DFT results

| Compound | Space group | System | Functional | Remark | Result | expt. |
|---|---|---|---|---|---|---|
| NiPt$_2$Sc | I4/mmm | - | PET-OMat-S (machine-learned potential) | - | elastic constant C44 81.48 GPa; Poisson's ratio (Hill average) 0.325; longitudinal speed of sound in a polycrystal 4.409 km/s; transverse speed of sound in a polycrystal 2.244 km/s; elastic Debye temperature 301.8 K | - |
| wurtzite MnO | - | - | HISS | not the ground state | lowest optical phonon at the zone centre (negative if imaginary) 109.7 cm⁻¹ | - |
| SnZnP$_2$O$_7$ | P-1 | at T = 300 K | r2SCAN meta-GGA | - | lattice thermal conductivity (a) 1.3 W/(m K); lattice thermal conductivity (b) 1.9 W/(m K); lattice thermal conductivity (c) 1.2 W/(m K) | - |
| arsenic(0001) (R-3m)/scandium vanadate (101) (I4$_1$/amd) stack | - | - | r2SCAN+rVV10 | - | shortest distance across 2.93 Å; interface dipole -0.06 eV | - |
| PbHg3ZnTe5 | R3m | - | HSE06 hybrid DFT | - | calculated band gap 0.76 eV | - |
| monoclinic GaTe | C2/m | - | PET-OMat-S+D3(BJ) (machine-learned potential) | without LO-TO splitting | top optical phonon 277 cm⁻¹ | highest zone-centre phonon = 280 cm⁻¹ (monoclinic layered, 300 K, Raman spectroscopy) |
| Sc2FeSi2 | C2/m | (20-1) surface, ending in Sc over ScSi | r2SCAN meta-GGA | - | work function 3.12 eV | - |
| ordered Cd$_{0.5}$Zn$_{0.5}$Te | I-42d | - | r2SCAN+rVV10 | - | shear modulus 19 GPa; Young's modulus 49 GPa | - |
| C13H10N4O | P-1 | - | r2SCAN+rVV10 | - | electron mass (at 3° from the normal to the bc plane) 1.1 m_e; electron mass (at 2° from b) 3.4 m_e | - |
| AlIn$_2$Au$_4$Ba | R-3m | - | r2SCAN meta-GGA | - | interband ε2 (3 eV) 9.6; interband ε2 (5 eV) 3.4 | - |
| NiPd$_2$CoSi$_4$ | Pm | - | r2SCAN meta-GGA | - | density of states within about 0.2 eV of the Fermi level 0.251 states/eV per atom | - |
| Cu2O | Pn-3m | vacancy of O next to interstitial H | r2SCAN meta-GGA | - | metastable transition level above valence band (0/-1) 0.71 eV | - |
| orthorhombic TcF$_6$ | - | - | r2SCAN+rVV10 | - | mean Bader basin volume (Tc) 8.3 Å³; mean Bader basin volume (F) 13.9 Å³ | - |
| InAg$_2$PdCo | P3m1 | - | PBEsol+DMFT | - | largest lasting moment of a d shell in the paramagnet 1.882 μB; largest instantaneous moment of a d shell 1.964 μB | - |
| ZrRhSr$_2$O$_6$ | Fm-3m | - | r2SCAN meta-GGA | - | net moment 0.10 μB per atom | - |
| CsK3Te2Cl8I4 | P-4m2 | - | r2SCAN meta-GGA | - | density 3.372 g/cm³; mean distance to the nearest neighbour 2.919 Å; lattice constant a 7.643 Å; lattice constant c 10.93 Å; mean distance from Cs to its 12 nearest neighbours 3.858 Å; mean distance from K to its 12 nearest neighbours 3.834 Å | - |
| TiNb5C4 | C2/m | - | r2SCAN meta-GGA | - | elastic constant (C11) 392 GPa; elastic constant (C12) 133 GPa; elastic constant (C13) 176 GPa; elastic constant (C22) 449 GPa; elastic constant (C23) 141 GPa; elastic constant (C33) 373 GPa | - |
| HfIr$_3$(111) (Pm-3m)/molybdenum disulfide (0001) (P6$_3$/mmc) stack | - | - | r2SCAN+rVV10 | - | shortest distance across 2.32 Å; interface dipole 0.18 eV | - |
| ditantalum boride (101) (I4/mcm)/Bi$_2$Se$_3$O$_{10}$(110) (C2/c) interface | - | - | r2SCAN+rVV10 with HSE06 band edges | this method failed a lab check: a barrier's change between two metals on one substrate | hole barrier 2.42 eV | - |
| SnSi$_2$P$_3$ | P4/m | - | r2SCAN meta-GGA | - | net moment 0.00 μB per atom | - |
| Zn$_5$TiMg$_4$ | P4/mmm | - | r2SCAN meta-GGA | - | interband ε2 (3 eV) 14; interband ε2 (5 eV) 2.9 | - |
| PuNaKF$_6$ | P-31c | - | r2SCAN meta-GGA | - | net moment 0.44 μB per atom | - |
| BeZn3S4 | R3m | +2.4% uniaxial strain along [1-100] | r2SCAN+D3(BJ) | - | mean electronic relative permittivity 5.295; long-wavelength refractive index (mean over directions) 2.301 | - |
| D03 GaFe$_3$ | Fm-3m | - | RPBE | from a calculation that gave no moduli | elastic constant C11 104 GPa; elastic constant C12 142 GPa; elastic constant C13 142 GPa; elastic constant C33 104 GPa; elastic constant C44 110 GPa; elastic constant C66 110 GPa | - |